Calculated properties

| crystal | symmetry | lab value | method | remark | bulk elastic modulus [GPa] |
|---|---|---|---|---|---|
| 2H-zinc monosulfide | - | bulk modulus 76 GPa (single crystal) | LAK | - | 79 |
| ZrTiPt2Si2 | Pmc21 | - | MACE-MPA-0 (machine-learned potential) | - | 192 |
| Co3Si | Cmcm | - | PBEsol | - | 251 |
| MoPt6Zn | P4/mmm | - | r²SCAN | - | 256 |
| FeCoNi2 | I4/mmm | - | r²SCAN | - | 209 |
| NaBZrO4 | I-4 | - | MACE-MPA-0 (machine-learned potential) | - | 47 |
| Na3ScO3 | Pm-3m | - | PBEsol | - | 99 |
| VCuAu2 | I-4m2 | - | PBEsol | not the ground state | 166 |
| manganese(II) carbodiimide | P-6m2 | - | SevenNet-l3i5 (machine-learned potential) | - | 64 |
| KPbSb | P63mc | - | LDA | - | 24 |
| La2Cu2SnGe | P-6m2 | - | r²SCAN | - | 76 |
| Cu2In3Bi | Fmm2 | - | PBEsol | - | 72 |
| BaAu | Pm-3m | - | BEEF-vdW | - | 30 |
| La4Sb2AsSe | P2/m | - | r2SCAN+rVV10 | - | 65 |
| V2Fe | P-3m1 | - | PBEsol | - | 243 |
| VMnH4 | I41/amd | - | r²SCAN | - | 102 |
| Cs3KAg2P2 | Pm | - | PET-OMat-S+D3(BJ) (machine-learned potential) | - | 17 |
| Ca3As2P | P-62m | - | r2SCAN+rVV10 | - | 54 |
| CuSiF6·4H2O | P21/c | - | r2SCAN+rVV10 | - | 26 |
| mullite-type PbAlO(BO3) | - | - | HSE06, Reuss's bound, as under hydrostatic pressure | - | 75 |
| Ba6O5F | C2/m | - | r²SCAN | - | 71 |
| CdZn2S3 | Cc | - | r²SCAN | - | 72 |
| CaYRh4 | F-43m | - | r²SCAN | - | 153 |
| Ba2RhC2 | P-3m1 | - | r²SCAN | - | 62 |